First-principles data

Formula & Space group & System & Method & Remark & top zone-centre optical mode [cm^-1] & experiment \\
\hline
tetragonal RbBa$_2$Nb$_3$O$_{10}$ & P4/mmm & - & DFT-r2SCAN & without LO-TO splitting & 952 & - \\
B2 BePd & Pm-3m & - & DFT-PBEsol & without LO-TO splitting & 383 & - \\
alpha-lithium aluminum oxide & R$\bar{3}$m & -4.5% [0001] uniaxial strain & rigid-ion Morse (force field) & without LO-TO splitting & 878 & - \\
tetragonal Ti$_2$NbCN$_2$ & I4mm & - & DFT-PBEsol & without LO-TO splitting & 672 & - \\
trigonal In$_2$GaAl$_3$P$_6$ & P3m1 & - & GFN1-xTB (tight binding) & without LO-TO splitting & 396 & - \\
antifluorite potassium selenide & - & (001) in-plane biaxial strain of +3% & DFT-PBEsol & without LO-TO splitting & 121 & - \\
cubic LaPtSb & F$\bar{4}$3m & - & DFT-r2SCAN & without LO-TO splitting & 152 & - \\
rock-salt NaCl & Fm$\bar{3}$m & under 2 GPa & DFT-PBEsol & doubtful; without LO-TO splitting & 201 & NaCl (Fm-3m): highest zone-centre phonon = 164 cm⁻¹ (film, far-infrared transmission) \\
GeI2 & P63mc & - & r2SCAN+rVV10 & without LO-TO splitting & 189 & - \\
monoclinic ordered W$_{0.5}$Mo$_{0.5}$O$_3$ & Pc & - & r2SCAN+rVV10 & without LO-TO splitting & 1045 & - \\
tetragonal ordered Al$_{0.5}$In$_{0.5}$Se & I4/mcm & - & DFT-PBEsol & without LO-TO splitting & 232 & - \\
rhombohedral RbYS$_2$ & R$\bar{3}$m & - & DFT-PBEsol & without LO-TO splitting & 269 & - \\